Experimental results

compound & method & unit-cell volume [Å³] \\
\hline
TiAlCo2 (Fm-3m, Z = 4, powder X-ray diffraction) & experiment & 200 \\